DFT results

## In2TeSe2 (I41md)
r2SCAN+rVV10, with polar phonons by Feynman's polaron results
mass of the electrons' large polaron: 0.214 mₑ
mass of the holes' large polaron: 1.871 mₑ

## rhodium triantimonide (#204)
PBE results
calculated band gap: 0.00 eV

## LiMnS2 (I-42d)
r2SCAN+rVV10 results
density: 2.78 g/cm³
cohesive energy: 3.83 eV/atom
states at Fermi level: 0.342 per eV per atom

## iridium disulfide (#136)
PBEsol results
volume: 17.2 Å³/atom
experiment: IrS2 (Pnma): volume 16.54 Å³/atom (diffraction)

## PaNi2BC2 (#107)
r2SCAN results
density: 10.06 g/cm³
cohesive energy: 6.49 eV/atom
states at Fermi level: 0.505 per eV per atom

## ThSi2 (I41/amd)
r2SCAN results
share of sunlight that a flat surface absorbs: 31 %
plasmonic quality −ε1/ε2 at 633 nm: 0.82
reflectance at 633 nm: 69 %
contrast of the reflectance between polarisations at 633 nm: 23 points
ratio of the second-greatest to the greatest of the three principal plasma energies: 0.84

## Li5Sr8In3 (#221)
r2SCAN results
volume: 35.4 Å³/atom

## indium monoselenide, 2D slab, bilayer, one layer rotated by 180°, Se at the hollow site
LDA results
calculated smallest direct gap: 0.922 eV

## AgTaO3 (R-3c)
HSE06 results
calculated least direct gap: 3.54 eV

## Cs2LiInBi2 (#72)
r2SCAN+rVV10 results
density: 5.85 g/cm³
cohesive energy: 2.40 eV/atom

## weissbergite (thallium antimony sulfide) (#2)
r2SCAN results
density: 5.79 g/cm³
energy above competing phases: -28 meV/atom
cohesive energy: 3.05 eV/atom
experiment: density 5.79 g/cm³ (weissbergite)

## La3Au3Sb4 (#220), compare: mixture
PBEsol results
volume in PBEsol: 25.57 Å³ per atom
formation energy in PBEsol: -0.987 eV per atom

## cesium uranate (#139)
r2SCAN+rVV10 results
magnetic moment: 0.00 μB/atom

## K3Mn2P2F (P4/nmm)
r2SCAN results
density: 2.88 g/cm³
energy above competing phases: 70 meV/atom
cohesive energy: 3.27 eV/atom

## Ca4La3As3 (P63mc)
PBE results
density: 4.27 g/cm³
cohesive energy: 3.77 eV/atom
states at Fermi level: 0.61 per eV per atom

## GeBi2S2Te2 (I-4m2)
PET-MAD-S 1.6 (machine-learned potential) results
lowest optical phonon at the zone centre (negative if imaginary): -166.7 cm⁻¹